compound, space group, system, functional, remark, ΔHf [eV per atom], expt.
PtP2, Pnnm, -, DFT (r2SCAN), -, -0.75, -
trigonal La3Y2LuO9, #156, -, DFT (PBEsol), -, -3.29, -
VNi6Ge6, P6/mmm, -, DFT (PBEsol), -, -0.32, -
rhombohedral Rb2KMn3Br9, #166, -, r2SCAN+U+rVV10, -, -1.56, -
rhombohedral Bi2AsP, #160, -, r2SCAN+rVV10, -, 0.07, -
hexagonal Mg6SeS5, #189, -, PET-OMAD-S (machine-learned potential), -, -1.43, -
orthorhombic La(SeO3)Cl, #62, -, DFT (r2SCAN), -, -2.21, -
orthorhombic LaCuHgAu, #38, "(1,1) superlattice", DFT (PBEsol), -, -0.39, -
monoclinic Ni3Te2, #12, -, r2SCAN+rVV10, -, -0.14, -
cubic Ra2YReO6, #225, -, DFT (r2SCAN), -, -2.85, -
tetragonal LiCa2CuO4, #123, -, SevenNet-l3i5 (machine-learned potential), -, -2.03, -
hexagonal Cr2AlN, #194, -, RPA@PBEsol, doubtful: it includes the strain energy of another functional's geometry, -0.33, -
trigonal MoTi2Se3Te3, #156, -, hybrid DFT (HSE06), doubtful: it includes the strain energy of another functional's geometry, -0.81, -
Zr2IBr5, Amm2, -, r2SCAN+rVV10, -, -1.50, -
trigonal lithium metaniobate, -, -, TM, doubtful: the cell isn't fully relaxed, -2.66, "formation enthalpy = -1342 kJ/mol, or -2.782 eV/atom (rhombohedral, powder, 298 K, oxide melt solution calorimetry with thermochemical cycle)"
trigonal Mg2NiI6, #162, -, r2SCAN+U+rVV10, -, -0.90, -
monoclinic KNb8O14, #12, -, DFT (r2SCAN), -, -2.66, -
cubic Cs2LiNpCl6, #225, -, r2SCAN+U, -, -2.33, -
rhombohedral Sc8NSe4S3, #166, -, DFT (r2SCAN), -, -1.94, -
La3HfBi5, P63/mcm, -, DFT (r2SCAN), -, -0.96, -
antifluorite disodium telluride, -, -, MS2, -, -0.99, "formation enthalpy = -334.7 kJ/mol (cubic, 298 K)"
orthorhombic VMoPt4, #47, -, DFT (PBEsol), -, -0.49, -
orthorhombic CeNiGa, #62, -, DFT (r2SCAN), -, -0.58, -
monoclinic Fe2GeP, #14, -, DFT (r2SCAN), -, -0.17, -